Calculated properties

Q: What does r2SCAN give for NaLiBeF4 (Pnma)?
A: The static permittivity is 6.

Task: estimate the r2SCAN result for alpha-titanium(II) oxide (remark: the magnetic order is undecided).
Answer: net moment 0.0 μB/atom

Q: What does rev-vdW-DF2 give for NaRu2As2 (I4/mmm)?
A: The net moment is 0.0 μB/atom.

Task: estimate the r2SCAN result for Ta3C2N (P-3m1).
Answer: net moment 0.0 μB/atom

Q: What does r2SCAN give for VTi2CN2 (C2, #5) (C2 ordering) (remark: doubtful: it includes the strain energy of another functional's geometry)?
A: The energy of formation is -1.5 eV/atom.

Q: What does GW (G0W0 from PBE) give for zinc blende boron monophosphide (F-43m, #216)?
A: The computed smallest direct gap is 4.289 eV.
As measured, BP (F-43m) has a smallest direct gap of 4.25 eV (film, photo- and electroreflectance).

Q: What does HSE06 give for AgCuI2 (P-4m2)?
A: The computed least direct gap is 2.41 eV, the density is 5.51 g/cm³ and the energy above competing phases is 9 meV/atom.

Q: What does PBEsol give for the (010) surface plane of TiVSi2 (Cmmm, #65) (8.4-Å-thick slab) (remark: doubtful: the k-mesh, or the interpolation on it, may be too coarse)?
A: The density of states within about 0.2 eV of the Fermi level is 0.792 states/eV per atom.